compound & symmetry & system & functional & remark & result & measured \\
\hline
SrMgSn & P6_3mc & - & r2SCAN meta-GGA & - & volume per atom 30 Å3/atom & SrMgSn (Pnma): volume 29.35 Å³/atom (diffraction) \\
Sc3Np(BO3)4 & C2 & - & r2SCAN meta-GGA & - & n-type DOS effective mass 20 m_e; effective density of states for electrons at T = 300 K 2.2e+21 cm^-3; splitting between the lowest CB and the next like-spin CB 0.00 eV; energy separation to the opposite-spin conduction band minimum 0.48 eV; effective mass (holes) 37 m_e; density of states effective mass of holes 19 m_e & - \\
BaSbAs & P3m1 & (11-20) surface plane, thickness t = 9.6 Å & HSE06 hybrid DFT & - & density of states within about 0.2 eV of the Fermi energy 0.333 states/eV per atom & - \\
Mg3Ru2PtSn3 & P-62m & - & r2SCAN meta-GGA & - & interband ε2 at 3 eV 13; interband ε2 at 5 eV 11 & - \\
Pd7Bi2Se2 & C2/m & - & r2SCAN meta-GGA & - & 450 nm reflectance 51 %; 550 nm reflectance 53 %; 633 nm reflectance 53 %; 650 nm reflectance 54 % & - \\
Cu2Zn3 & R-3m & fixed Pd2Zn3 cell & WC & - & density of states within about 0.2 eV of the Fermi energy 0.238 states/eV per atom & - \\
ScV2Ga4 & I4/mmm & - & r2SCAN meta-GGA & - & 298 K rms displacement ⟨u_c²⟩^(1/2) of scandium atoms 0.092 Å; √⟨u_⊥c²⟩ of Sc at 298 K 0.081 Å; 298 K rms displacement ⟨u_c²⟩^(1/2) of vanadium atoms 0.063 Å; √⟨u_⊥c²⟩ of V at 298 K 0.065 Å; 298 K rms displacement ⟨u_c²⟩^(1/2) of gallium atoms 0.087 Å; √⟨u_⊥c²⟩ of Ga at 298 K 0.073 Å & - \\
Ni6SnSi & P4/mmm & - & r2SCAN meta-GGA & - & bulk modulus 208 GPa & - \\
Ba8PtAu2Zn & P2/m & - & r2SCAN meta-GGA & - & Drude plasma frequency 1.90 eV; rms Fermi velocity ⟨v_F²⟩^(1/2) 2.87 ×10⁵ m/s; figure of merit ρ0λ 42.1 ×10⁻¹⁶ Ω m²; minimum plasma frequency 1.76 eV; highest plasma frequency ωp in any direction 2.03 eV; resistivity scaling figure of merit ρλ for the best axis 36.8 ×10⁻¹⁶ Ω m² & - \\
amorphous Ta74Ge26 oxide & - & - & r²SCAN+rVV10 & a learned potential made the glass & density ρ 6.70 g/cc & - \\
RbScO2 & R-3m & start: HSE06 & G₀W₀@HSE06 & - & smallest direct quasiparticle gap from G0W0 on top of HSE06 6.64 eV; smallest vertical gap relative to the band gap Eg, both from HSE06-based G₀W₀ 0.41 eV & - \\
CoPdAl2 & P4/mmm & - & r2SCAN meta-GGA & - & interband ε2 at 0.5 eV 15; interband ε2 at 0.75 eV 11; interband ε2 at 1 eV 10; interband ε2 at 1.25 eV 8.7; interband ε2 at 1.5 eV 6.3; interband ε2 at 2 eV 7.1 & - \\
Y2CrVO8 & F222 & - & r²SCAN+U & - & convex hull distance ΔE_hull 1 meV per atom; density ρ 4.27 g/cc & - \\
MgHf2Zr3 & P4/mmm & - & r2SCAN meta-GGA & - & 5d-projected electron count per Hf site in the occupied bands 3.0; DOS-weighted average of E − EF over occupied Hf 5d states -1.55 eV; 4d-projected electron count per Zr site in the occupied bands 3.2; DOS-weighted average of E − EF over occupied Zr 4d states -1.38 eV & - \\
HfZr2Si2 & P4/mbm & - & r2SCAN meta-GGA & - & ⟨q_Bader⟩(Hf) 0.86 e; ⟨q_Bader⟩(Zr) 1.25 e; ⟨q_Bader⟩(Si) -1.67 e & - \\
Mo2IrSi3 & P4/mmm & - & TM & - & calculated bandgap 0.0 eV & - \\
C8H6F3IO6S & P-1 & - & r²SCAN+SOC & - & spin splitting of the valence band 0.00 meV; valence-band spin-splitting coefficient α 0.00 eV Å; conduction-electron spin splitting 0.00 meV; conduction-band spin-splitting coefficient α 0.00 eV Å & - \\
Zn2AgF5 & Cmcm & - & HSE06 hybrid DFT & - & density ρ 5.178 g/cc; mean nearest-neighbor separation 2.075 Å; unit-cell edge length a 3.961 Å; cell length b 10.59 Å; c lattice constant 10.20 Å; average nearest-neighbor distance around Zn (CN = 6) 2.054 Å & - \\
CaTi4S8 & R-3m & - & r2SCAN meta-GGA & - & net magnetization 0.0 μ_B/atom & - \\
Mg3Zn4S5Se2 & R3m & neutral Mg interstitial, 42-atom cell & HSE06 hybrid DFT & - & calculated widest DOS gap near the Fermi level EF 1.810 eV; calculated HOMO-LUMO energy gap ΔEHL 1.810 eV & - \\
CsNa2LiH4 & Cmcm & - & r2SCAN meta-GGA & - & electron effective mass 1.00 m_e & - \\
scheelite-type CaMoO4 & I41/a & - & PBE0 & - & unit-cell edge length a 5.237 Å; c lattice constant 11.452 Å & a = 5.226, c = 11.43 Å (scheelite, 298 K, X-ray diffraction) \\
Sc9Te2 & Cmc21 & (010) surface, ending in Sc over 3 Sc & r2SCAN meta-GGA & - & mean E_surf 1.18 J m-2; mean tensile surface stress τ (in-plane average) 0.8 N/m & - \\
V2C & P-3m1 & Te in dilute solid solution & r2SCAN meta-GGA & it replaces V & ΔH_soln (at solute saturation) 5.29 eV; solute relaxation volume 7.7 Å³ per solute atom & - \\
Al0.67La0.33O0.782N0.479 glass & - & - & r²SCAN+rVV10 & a learned potential made the glass; this method failed its lab check; its conductivities tend to be low & 100 K thermal conductivity by the Allen-Feldman (AF) method 0.359 W/(m·K); 150 K thermal conductivity by the Allen-Feldman (AF) method 0.539 W/(m·K); 200 K thermal conductivity by the Allen-Feldman (AF) method 0.676 W/(m·K); 250 K thermal conductivity by the Allen-Feldman (AF) method 0.777 W/(m·K); 400 K thermal conductivity by the Allen-Feldman (AF) method 0.941 W/(m·K); 500 K thermal conductivity by the Allen-Feldman (AF) method 0.993 W/(m·K) & - \\
Ba3Ni2Sb4 & C2/m & - & r²SCAN+rVV10 & - & N(EF) including spin-orbit coupling 0.51 per eV per atom & - \\
Ru2TiGe & Fm-3m & electrons in the conduction band & r²SCAN+SOC & The undoped crystal's own electrons and holes change the coefficient by 10 μV/K or more up to 10¹⁹ per cm³ at 300 K, up to 10²⁰ at 600 K and up to 10²¹ at 900 K, and the second set's often at heavier doping and lower temperature too. Those values, of which some even have their sign reversed, hang on the gap, and on giving electrons and holes the same relaxation time. HSE06 gives these bands a gap of 0.69 eV & S at carrier concentration 1e+18 cm⁻³ and T = 600 K 72 μV/K; S at carrier concentration 1e+19 cm⁻³ and T = 600 K 34 μV/K; S at carrier concentration 1e+20 cm⁻³ and T = 600 K -178 μV/K; S at carrier concentration 1e+21 cm⁻³ and T = 600 K -146 μV/K & - \\
Sc8AgTe3 & Pm & - & r2SCAN meta-GGA & - & average Bader volume per Sc atom 17.0 Å3; average Bader volume per Ag atom 36.5 Å3; average Bader volume per Te atom 37.0 Å3 & - \\
La5Pb3C & P63/mcm & - & r2SCAN meta-GGA & - & Drude plasma frequency 1.22 eV; rms Fermi velocity ⟨v_F²⟩^(1/2) 1.50 ×10⁵ m/s; figure of merit ρ0λ 56.2 ×10⁻¹⁶ Ω m²; minimum plasma frequency 0.89 eV; highest plasma frequency ωp in any direction 1.69 eV; resistivity scaling figure of merit ρλ for the best axis 31.3 ×10⁻¹⁶ Ω m² & - \\
In2Al4P3Sb3 & P3m1 & - & TPSS & - & electron effective mass 0.10 m_e & - \\
La2IrAl3 & P6_3/mmc & - & r2SCAN meta-GGA & - & volume per atom 21 Å3/atom & - \\
CaMgS2 & - & (001)-oriented film, roughly 8 angstroms thick, using the ordered phase's crystallographic axes, outermost magnesium atoms replaced by copper & GGA-PBEsol & - & mean nearest-neighbor separation 2.470 Å; height difference Δz between the highest and lowest atoms 5.445 Å; nearest-neighbor distance between a substituted site and the rest of the film 2.322 Å & - \\